Simulation summary

Compound & Symmetry & System & Theory & Remark & Theoretical min. direct gap [eV] & expt. \\
\hline
SrMg$_2$N$_2$ & P$\bar{3}$m1 & +0.8% uniaxial strain along [11-20] & PBEsol & - & 1.781 & - \\
ZnInAlO$_4$ & R3m & (11$\bar{2}$0) surface plane, 8.2 Å film & HSE03 & - & 2.934 & - \\
CdGe2I6 & P-3m1 & +2% biaxial strain in the (0001) plane & PBE0@PBE & - & 3.374 & - \\
lead scandium antimonate (Pb$_2$ScSbO$_6$) & Amm2 & - & HSEsol & - & 2.284 & - \\
silica (SiO$_2$) & P6$_2$22 & +1.2% shear strain between [0001] and [11-20] & HSE06@PBE & - & 7.636 & unstrained SiO2 (P42/mnm): optical gap = 8.75 eV (single crystal, 290 K, optical absorption threshold) \\
zinc-blende InAs & F-43m & -1% uniaxial strain along [111] & r²SCAN & doubtful: the gap is so narrow that the bands may be crossed or inverted & 0.077 & unstrained InAs (F-43m): band gap = 0.35 eV (300 K) \\
BiSbSTe2 & R3m & sheet, 2 layers & HSE06@PBE & - & 0.850 & - \\
CaMg$_2$As$_2$ & P$\bar{3}$m1 & +0.75% biaxial strain in the (0001) plane & GW (G0W0 from PBE) & - & 2.349 & - \\
rhombohedral aluminum carbide & - & at 16 GPa & AM05 & - & 1.861 & - \\
YLaSiGeO$_7$ & P1 & +3.6% biaxial strain in the (010) plane, other dimensions held & PBE & - & 4.143 & - \\
CaZnC2O6 & R-3 & - & PBEsol & - & 4.989 & - \\
YCl3 & - & sheet, on the lattice of InCl3 & PBE & - & 4.631 & - \\
NaMgAs & P4/nmm & - & GW (G0W0 from PBE) & - & 1.884 & - \\
ordered In$_{0.25}$Ga$_{0.5}$Al$_{0.25}$P & Cm & - & LDA & - & 0.991 & - \\
ScAuO$_2$ & P6$_3$/mmc & - & revTPSS & - & 2.054 & - \\
β-sodium azide & - & at 2.5 GPa & PBEsol & - & 4.328 & - \\
tetragonal PTO & - & -2% biaxial strain in the (001) plane & GW (G0W0 from LDA) & - & 4.341 & - \\
zinc-blende ZnSe & F-43m & -1.6% uniaxial strain along [001] & HSE06 & - & 2.483 & unstrained ZnSe (F-43m): band gap = 2.67 eV (300 K, direct) \\
ScYAl$_2$N$_4$ & P4mm & - & GW (G0W0 from PBE) & - & 1.194 & - \\
indium phosphide (InP) & - & +1.5% uniaxial strain along [001] & HSE06 & - & 1.220 & unstrained InP (zincblende, F-43m): band gap = 1.34 eV (300 K, direct) \\
RbScS$_2$ & R$\bar{3}$m & - & HSE06 & - & 3.760 & - \\
zinc telluride (ZnTe) & - & - & rSCAN & - & 1.805 & band gap = 2.28 eV (cubic, 300 K, direct) \\
WSe2 & - & sheet, two layers, parallel, Se over Se & r²SCAN & - & 1.727 & - \\
AlBN$_2$ & Pm & +3.6% shear strain between [010] and [100] & GW (G0W0 from PBE) & - & 4.574 & - \\
rocksalt strontium oxide & Fm$\bar{3}$m & +0.5% biaxial strain in the (111) plane & HSE06@PBE & - & 5.095 & unstrained SrO (NaCl structure, Fm-3m): smallest direct gap = 5.79 eV (2 K, at X) \\
ordered Sn$_{0.25}$Si$_{0.75}$ & P$\bar{4}$m2 & -1.6% uniaxial strain along [100] & HSE06 & - & 0.898 & - \\
hieratite (potassium fluorosilicate) & - & at 12 GPa & LDA & - & 9.053 & K2SiF6 (Fm-3m) at ambient pressure: optical gap = 9.6 eV (powder, 7.3 K, exciton peak in synchrotron VUV luminescence excitation spectrum) \\
SrGaSiH & P3m1 & - & PBE & - & 1.205 & - \\
LiF & Fm-3m & +1.6% uniaxial strain along [001] & HSE06@PBE & - & 11.37 & unstrained LiF (Fm-3m): band gap = 14.2 eV \\
AlInN2 & P-4m2 & - & PBE0 & - & 2.807 & Al0.5In0.5N (alloy, wurtzite, P63mc): optical gap = 2.56 eV (film, sputtered on sapphire, degenerate n-type 10^20-10^21 cm-3, Burstein-Moss shifted) \\
Sn4Se5S3 & Cm & sheet, 2 layers & HSE06@PBE & - & 1.488 & - \\
Cd$_2$MgS$_3$ & P3m1 & - & GW (G0W0 from PBE) & - & 2.657 & - \\